DFT results

r2SCAN+rVV10 run on SiCaON glass (31.2 at.% Si, 6 at.% Ca, 51.5 at.% O and 11.3 at.% N) (remark: a learned potential made the glass) finished: density = 2.55 g/cm³
r2SCAN+SOC run on La3Cu (P4/mmm, #123), (110) face, 12.8 Å thick film finished: work function = 2.73 eV
r2SCAN+rVV10 and r2SCAN run on KDyS2 (R-3m, #166) finished: mean longitudinal polar phonon = 36 meV
a fit to the RPA's screening (on r2SCAN's bands) run on Mg3Nb6O11 (P-3m1, #164) finished: inverse range of the screening = 1.41 Å⁻¹
r²SCAN run on BeZn8As6 (Pmma, #51) finished: formation energy = -0.20 eV per atom
r2SCAN+rVV10 run on TlCaCuCl4 (P21/m) finished: calculated band gap = 2.61 eV
r²SCAN run on Ba2TaO4 (I4/mmm, #139) finished: shear modulus = 57 GPa, Young's modulus = 149 GPa
r2SCAN+U run on Mg2MnNb2O8 (C2/c, #15) finished: mean on site force constant (Mg) = 179 N/m, mean on site force constant (Mn) = 128 N/m, mean on site force constant (Nb) = 548 N/m, mean on site force constant (O) = 219 N/m
r2SCAN+rVV10 run on cubic LaB6(111) on orthorhombic BaCO3(100) finished: shortest distance across = 2.41 Å, interface dipole = 0.53 eV
r²SCAN run on Hf6InN (R-3, #148) finished: interband ε2 (0.5 eV) = 48, interband ε2 (0.75 eV) = 45, interband ε2 (1 eV) = 32, interband ε2 (1.25 eV) = 26, interband ε2 (1.5 eV) = 26, interband ε2 (2 eV) = 20
r2SCAN shifted to the HSE06 gap run on PbTiO3 (R-3, #148) finished: refractive index at long wavelengths = 2.19, electronic permittivity = 4.80, refractive index at 589 nm = 2.28, birefringence at long wavelengths = 0.074, birefringence at 589 nm = 0.080, Abbe number = 18 [experimental value: PbTiO3 (P4mm): refractive index 2.668 (ceramic, at 633 nm, 300 K, ellipsometry), electronic permittivity 6.25]
r²SCAN run on CePr2SmN4 (P2/m, #10) finished: formation energy = -1.62 eV per atom
r2SCAN+rVV10 run on hexagonal Hf3Al3C5(0001) on cementite-type Cr3C(010) finished: work of separation = 4.01 J/m², shortest distance across = 2.01 Å, contact potential = -1.98 eV
HSE06 run on AuBSe2 (I-42d, #122) finished: calculated band gap = 1.64 eV
HSE06 + SOC run on BaIr2B2 (I4/mmm, #139), positive charge carriers (holes) finished: Seebeck coefficient at 300 K (doping 1e+18 per cm³) = 3 μV/K, Seebeck coefficient at 300 K (doping 1e+19 per cm³) = 3 μV/K, Seebeck coefficient at 300 K (doping 1e+20 per cm³) = 3 μV/K, Seebeck coefficient at 300 K (doping 1e+21 per cm³) = 1 μV/K
r2SCAN+rVV10 run on amorphous Hf54Ti24Zr22 oxide (remark: a learned potential made the glass) finished: harmonic heat capacity (100 K) = 0.136 J/(g K), harmonic heat capacity (150 K) = 0.212 J/(g K), harmonic heat capacity (200 K) = 0.272 J/(g K), harmonic heat capacity (250 K) = 0.317 J/(g K), harmonic heat capacity (300 K) = 0.350 J/(g K), harmonic heat capacity (400 K) = 0.392 J/(g K)
HSE06 run on Cs2AuBr (P4/mmm), on the lattice of Cs2AuCl finished: lowest optical phonon at the zone centre (negative if imaginary) = 42.04 cm⁻¹
r²SCAN run on Au7Sn3 (C2/m) finished: permittivity at 633 nm (ε1) = -20, permittivity at 633 nm (ε2) = 22
r2SCAN+U+rVV10 run on CsSrMn2I8 (P-3, #147) finished: plasma frequency = 0.77 eV, rms Fermi velocity = 1.23 ×10⁵ m/s, resistivity times mean free path = 112 ×10⁻¹⁶ Ω m², lowest plasma frequency = 0.44 eV, highest plasma frequency = 0.89 eV, resistivity times mean free path along best axis = 85.3 ×10⁻¹⁶ Ω m²
r2SCAN+rVV10 with HSE06 band edges run on ordered ZnTe0.75Se0.25 (P-43m, #215), Se_Zn finished: transition level above valence band (+2/+1) = 0.01 eV, transition level below conduction band (+2/+1) = 2.07 eV, transition level above valence band (+1/0) = 0.25 eV, transition level above valence band (0/-2) = 1.48 eV, transition level below conduction band (0/-2) = 0.60 eV
r2SCAN with HSE06 band edges run on CaIrO3-type MgGeO3, Li_Mg (remark: further charges may be stable) finished: transition level above valence band (0/-1) = 1.34 eV, transition level below conduction band (0/-1) = 3.39 eV
r2SCAN shifted to the HSE06 gap run on MgScInS4 (Imma, #74) finished: refractive index at long wavelengths = 2.43, electronic permittivity = 5.91, refractive index at 589 nm = 2.59, birefringence at long wavelengths = 0.035, birefringence at 589 nm = 0.038, onset of direct absorption at 1 per μm = 1.80 eV
rev-vdW-DF2 run on WZrTiSe6 (Cm, #8) finished: volume = 21.9 Å³ per atom
r2SCAN with HSE06 band edges run on beta-Lu2Si2O7, Si_i, at the chemical potential limit most favorable to the defect (remark: further charges may be stable) finished: formation energy with Fermi level in mid gap = 3.45 eV